Compound & Space group & System & Method & Remark & Result & observed \\
\hline
RhNi$_{14}$V & No. 38 & - & r²SCAN + SOC & - & μ$_{orb}$ of V (spins ∥ b) -0.009 μ_B; μ$_{orb}$ of V (spins ∥ c) -0.012 μ_B & - \\
PtNi2Cu2Al5 & P4mm & - & r2SCAN & - & single-crystal elastic constant C33 182.0 GPa; single-crystal elastic constant C44 111.0 GPa; ν$_{VRH}$ 0.347; longitudinal sound velocity v$_l$ (polycrystalline) 5.619 km/s; v$_t$ (polycrystal) 2.721 km/s; elastic Debye temperature θ$_D$ 389.8 K & - \\
AlY$_5$Ge$_2$ & No. 140 & - & r2SCAN & - & average Bader charge of Y 1.40 e; average Bader charge of Al -2.53 e; average Bader charge of Ge -2.15 e & - \\
C$_5$H$_{13}$N$_3$O$_4$S & No. 2 & - & HSE06 & - & calculated lowest direct bandgap 4.40 eV; calculated energy gap including spin-orbit interaction 4.20 eV & - \\
In$_2$Ti$_5$Sb(100) slab & No. 139 & 8.3 Å film & HSE06 & - & calculated band gap E$_g$ 0.00 eV & - \\
Ag5Cu3 & P4/mmm & Li substituting for Ag (site 2 of 3), 1 in 20 & PBEsol & - & mean density of states in a window of roughly ±0.4 eV centred on E$_F$ 0.290 states/eV per atom & - \\
Zn$_4$Mg$_8$Ba & No. 139 & - & r2SCAN & - & CIELAB lightness 91; CIELAB red-green coordinate a* 0.00; CIELAB b* (+ yellow, − blue) 2; CIELAB chroma C* 2 & - \\
W$_4$B$_3$(010) slab & No. 12 & 7.7 Å film & WC & doubtful: it includes the strain energy of another functional's geometry & specific surface energy 3.88 J/m^2 & - \\
Sn$_2$MgO$_3$ & No. 62 & - & r2SCAN & - & average on-site harmonic force constant for magnesium 171 N/m; average on-site harmonic force constant for tin 179 N/m; average on-site harmonic force constant for oxygen 161 N/m & - \\
Ba$_5$Se$_4$S & No. 71 & barium-site iron, site 4i at 0 0 0.4 & r²SCAN+rVV10 with HSE06 band edges & - & E$_{ZPL}$ (electron capture, initial charge +1) 1.94 eV; lattice relaxation energy for electron capture by the +1 charge state 1.07 eV; peak photon energy emitted if electron capture by the +1 charge state is radiative 0.87 eV; emission FWHM at 300 K for electron capture in charge state +1 0.56 eV & - \\
MoW$_2$Se$_2$S$_4$ & No. 156 & - & r²SCAN+rVV10 & - & principal component of the electric field gradient at the molybdenum site -8.24 ×10²¹ V/m²; EFG asymmetry parameter η at the Mo site 0.00; magnitude of C$_Q$(Mo) 4.39 MHz; highest ν$_{NQR}$(Mo) 1.32 MHz & - \\
CrCa$_3$N$_3$ & No. 63 & - & HSE06 & - & highest Cr on-site moment magnitude within atom-centered spheres 0.80 μ_B & - \\
AlAsO4 & P3121 & - & r2SCAN & - & effective e$_{33}$ along the optimum direction 0.19 C m⁻²; maximum longitudinal piezoelectric strain constant 4.6 pC/N; maximum shear piezoelectric response d$_{shear}$ 9.3 pC/N; abs(d$_h$) 0.0 pC/N; maximum g$_{33}$ over all directions 103 mV m/N; largest electromechanical coupling k_t² 1.5 % & - \\
AlAuK$_2$Cl$_6$ & No. 5 & - & r²SCAN+rVV10 & - & cell volume per atom 30.1 A^3/atom & - \\
AlCaGeF & No. 129 & - & r2SCAN & - & r2SCAN-calculated gap in the absence of spin-orbit effects 0.20 eV & - \\
CuSeS & No. 10 & - & HSE06 & - & calculated band gap E$_g$ 0.00 eV & CuSeS (phase not stated): band gap = 0 eV (a metal, no gap) \\
Bi14O20(SO4) & Cm & - & HSE06 & - & ion-clamped dielectric constant 4.77; real part of the refractive index 2.18; birefringence δ 0.027; normal-incidence reflectance below the band gap 0.138; α$_{el}$ 87.1 Å³ per formula unit & - \\
demartinite (K$_2$SiF$_6$) & - & - & HSE06 & - & calculated lowest direct bandgap 9.97 eV; calculated energy gap including spin-orbit interaction 9.96 eV & K2SiF6 (Fm-3m): optical gap = 9.6 eV (powder, 7.3 K, exciton peak in synchrotron VUV luminescence excitation spectrum) \\
AgBi3S5 & C2/m & - & r²SCAN+rVV10 & - & density ρ 6.76 g/cm³; formation energy with respect to competing phases -2 meV/atom; E$_{coh}$ 3.31 eV per atom & density = 6.79 g/cm³ (pavonite, X-ray density from cell) \\
Cu(NH3)Cl & I213 & - & r²SCAN+rVV10 & - & cell volume per atom 11.7 A^3/atom & volume = 12.41 Å³/atom (146 K, diffraction) \\
Ag$_3$Pt$_5$Mg & No. 157 & - & r2SCAN & - & net spin moment 0.00 μ_B/atom & - \\
ErNd$_2$Tl$_3$Se$_6$ & No. 12 & - & r²SCAN+rVV10 & 4f levels left out & hull distance 4 meV/atom; density ρ 7.23 g/cm³; formation enthalpy with spin-orbit coupling -1.552 eV per atom & - \\
Ca4LuO(BO3)3 & Cm & - & r2SCAN & - & average on-site harmonic force constant for calcium 145 N/m; average on-site harmonic force constant for lutetium 223 N/m; average on-site harmonic force constant for boron 629 N/m; average on-site harmonic force constant for oxygen 293 N/m & - \\
La2Bi7O14 & P1 & - & r²SCAN+rVV10 & - & 6p orbital population per Bi atom (occupied states) 1.5; VBM-referenced center of mass of the occupied Bi 6p partial DOS -3.46 eV; 2p orbital population per O atom (occupied states) 4.9; VBM-referenced center of mass of the occupied O 2p partial DOS -2.37 eV & - \\
tetragonal NbYO$_4$ & No. 88 & - & SevenNet-l3i5 (machine-learned potential) & - & cell volume per atom 12.9 A^3/atom & NbYO4 (C2/c): volume = 12.22 Å³/atom (diffraction) \\
RhAgSe$_2$ & No. 166 & - & r2SCAN & - & hole effective mass in the ab plane 1.7 mₑ; hole effective mass along the c axis 1.2 mₑ & - \\
Cu$_3$K$_2$RbP$_2$ & No. 166 & - & r²SCAN+D4 & - & harmonic average of the effective mass of holes over crystal directions 0.783 mₑ; maximum zone-centre phonon frequency ω$_{max}$ of the modelled cell 372.4 cm-1 & - \\
Y6AlGaSe4 & C2/m & +1.5% biaxial strain in the (001) plane & PET-OMAD-S (machine-learned potential) & - & softest optical mode frequency at q = 0 (negative if unstable) 47.87 cm-1 & - \\
2H-WSe$_2$ & - & - & r²SCAN+D4 & - & vacuum-level shift from one side of a freestanding layer to the other 0.00 eV & - \\
CaRhIrGa2 & I-4m2 & - & r2SCAN & - & cell volume per atom 18.1 A^3/atom & - \\
Cu$_2$Ni$_2$Sr$_3$P$_4$ & No. 164 & - & r2SCAN & - & cell volume per atom 19.2 A^3/atom & - \\
BeCd$_2$O$_3$(310) slab & No. 36 & O termination above Cd, from the bulk band edges & HSE06 & - & conduction band minimum below the vacuum level 4.05 eV & - \\